DFT results

| Compound | Symmetry | Method | Result | experimental value |
|---|---|---|---|---|
| K3Ga2As2 | Immm, no. 71 | r²SCAN | shear modulus 15.3 GPa; Young's modulus 38 GPa | - |
| SrIr2Si2 | Fddd, no. 70 | r²SCAN | shear modulus 60.0 GPa; Young's modulus 156 GPa; Poisson ratio 0.30; density 9.10 g/cm³; hydrostatic bulk modulus 126 GPa; universal anisotropy index 0.59 | - |
| potassium arsenite (KAsO2) | Pbcm, no. 57 | r²SCAN | shear modulus 15.6 GPa; Young's modulus 38.8 GPa; Poisson ratio 0.25; density 3.37 g/cm³; hydrostatic bulk modulus 21.5 GPa; universal anisotropy index 3.5 | - |
| H8Si12C4O23F2 | P1 | r²SCAN | shear modulus 27 GPa; Young's modulus 62 GPa | - |
| Hf2TaOs4In | P4/mmm, no. 123 | r²SCAN | shear modulus 135 GPa; Young's modulus 344 GPa | - |
| YbFeGe | C2/m, no. 12 | r²SCAN | shear modulus 28.9 GPa; Young's modulus 73.0 GPa; Poisson ratio 0.26; density 8.57 g/cm³; hydrostatic bulk modulus 48.7 GPa; universal anisotropy index 2.3 | - |
| La4MgRu | F-43m, no. 216 | r²SCAN | shear modulus 15.3 GPa; Young's modulus 41.3 GPa; Poisson ratio 0.35; density 6.16 g/cm³; hydrostatic bulk modulus 44.6 GPa; universal anisotropy index 0.03 | - |
| SrCa2LaRh | P4/mmm, no. 123 | r²SCAN | shear modulus 16.3 GPa; Young's modulus 41.6 GPa; Poisson ratio 0.28; density 3.67 g/cm³; hydrostatic bulk modulus 29.8 GPa; universal anisotropy index 0.41 | - |
| SrIrAs | P213, no. 198 | r²SCAN | shear modulus 25.3 GPa; Young's modulus 69.5 GPa; Poisson ratio 0.37; density 8.42 g/cm³; hydrostatic bulk modulus 92.2 GPa; universal anisotropy index 0.84 | - |
| Zr2TaMn | P4mm, no. 99 | r²SCAN | shear modulus 54.7 GPa; Young's modulus 144 GPa; Poisson ratio 0.32; density 9.46 g/cm³; hydrostatic bulk modulus 130 GPa; universal anisotropy index 0.54 | - |
| Fe3Ni13 | P-6m2, no. 187 | r²SCAN | shear modulus 102 GPa; Young's modulus 264 GPa; Poisson ratio 0.29; density 8.97 g/cm³; hydrostatic bulk modulus 211 GPa; universal anisotropy index 0.20 | - |
| Na3Li2Fe3Zr2Ti2O15 | P3, no. 143 | r²SCAN | shear modulus 44 GPa; Young's modulus 116 GPa | - |
| C8H6BrNS2 | P21, no. 4 | r2SCAN+rVV10 | shear modulus 4.9 GPa; Young's modulus 12.9 GPa; Poisson ratio 0.33; density 1.98 g/cm³; hydrostatic bulk modulus 12.2 GPa; universal anisotropy index 3.6 | - |
| NiPdO3 | R-3, no. 148 | r2SCAN+U | shear modulus 84.6 GPa; Young's modulus 222 GPa; Poisson ratio 0.31; density 6.86 g/cm³; hydrostatic bulk modulus 199 GPa; universal anisotropy index 0.24 | - |
| Ba2FePtO6 | R-3m | r2SCAN+U | shear modulus 49.0 GPa; Young's modulus 130 GPa; Poisson ratio 0.33; density 7.52 g/cm³; hydrostatic bulk modulus 128 GPa; universal anisotropy index 0.80 | - |
| Y2Au2GeSi | P3m1, no. 156 | r²SCAN | shear modulus 45.9 GPa; Young's modulus 119 GPa; Poisson ratio 0.30; density 8.97 g/cm³; hydrostatic bulk modulus 86.2 GPa; universal anisotropy index 1.4 | - |
| BiCd2AlO6 | P21/c | r²SCAN | shear modulus 81 GPa; Young's modulus 212 GPa | - |
| BaRu4Sn6 | I-42m, no. 121 | r²SCAN | shear modulus 60 GPa; Young's modulus 152 GPa | - |
| LaY2H6 | P4/mmm, no. 123 | r²SCAN | shear modulus 50 GPa; Young's modulus 124 GPa | - |
| AgMo3O6(PO4)2 | P21/m, no. 11 | r2SCAN+U | shear modulus 24.5 GPa; Young's modulus 65.2 GPa; Poisson ratio 0.33; density 4.41 g/cm³; hydrostatic bulk modulus 57.5 GPa; universal anisotropy index 6.5 | - |
| CrCoNiRh | Pmmm, no. 47 | r²SCAN | shear modulus 116 GPa; Young's modulus 287 GPa; Poisson ratio 0.24; density 9.33 g/cm³; hydrostatic bulk modulus 182 GPa; universal anisotropy index 0.62 | - |
| CoNi3 | Pmm2, no. 25 | r²SCAN | shear modulus 86.0 GPa; Young's modulus 229 GPa; Poisson ratio 0.33; density 9.23 g/cm³; hydrostatic bulk modulus 223 GPa; universal anisotropy index 0.50 | - |
| 1T-molybdenum(IV) sulfide | - | r2SCAN+rVV10 | shear modulus 38.1 GPa; Young's modulus 91.7 GPa; Poisson ratio 0.20; density 4.96 g/cm³; hydrostatic bulk modulus 41.8 GPa; universal anisotropy index 4.9 | MoS2 (P63/mmc): bulk modulus = 53.4 GPa (powder, energy-dispersive synchrotron XRD in a diamond anvil cell); MoS2 (molybdenite, P63/mmc): density = 5.05 g/cm³ (calculated from X-ray cell); MoS2 (phase not stated): Young's modulus = 270 GPa (single and few-layer) |
| beta-MoB2 | R-3m | r²SCAN | shear modulus 237 GPa; Young's modulus 567 GPa; Poisson ratio 0.20; density 7.14 g/cm³; hydrostatic bulk modulus 310 GPa; universal anisotropy index 0.05 | density = 7.12 g/cm³ (rhomb), bulk modulus = 314 GPa (powder, synchrotron XRD in diamond anvil cell to 24.1 GPa); MoB2 (phase not stated): Young's modulus = 569 GPa |
| Os2TiGe | Fm-3m, no. 225 | r²SCAN | shear modulus 133 GPa; Young's modulus 344 GPa | - |
| Ag2InGaS4 | I-4 | r²SCAN | shear modulus 17 GPa; Young's modulus 48 GPa | - |
| SrMg2Ni | Cmcm, no. 63 | r²SCAN | shear modulus 18.4 GPa; Young's modulus 47.2 GPa; Poisson ratio 0.28; density 3.34 g/cm³; hydrostatic bulk modulus 34.9 GPa; universal anisotropy index 0.53 | - |
| Sc8NiCu2 | C2/m, no. 12 | r²SCAN | shear modulus 35.8 GPa; Young's modulus 92.5 GPa; Poisson ratio 0.29; density 4.10 g/cm³; hydrostatic bulk modulus 73.8 GPa; universal anisotropy index 0.51 | - |
| TiMn2Ga5 | I4/mmm, no. 139 | r²SCAN | shear modulus 73.1 GPa; Young's modulus 175 GPa; Poisson ratio 0.20; density 7.24 g/cm³; hydrostatic bulk modulus 97.0 GPa; universal anisotropy index 0.00 | - |
| Co3GaGe2 | P6/mmm, no. 191 | r²SCAN | shear modulus 90.0 GPa; Young's modulus 224 GPa; Poisson ratio 0.24; density 7.90 g/cm³; hydrostatic bulk modulus 146 GPa; universal anisotropy index 0.13 | - |
| Gd3Cu4P4O2 | I4/mmm | r2SCAN+U | shear modulus 51 GPa; Young's modulus 132 GPa | - |
| weberite-type Sm3TaO7 | C2221, no. 20 | r²SCAN | shear modulus 82.1 GPa; Young's modulus 207 GPa; Poisson ratio 0.26; density 7.95 g/cm³; hydrostatic bulk modulus 139 GPa; universal anisotropy index 0.37 | - |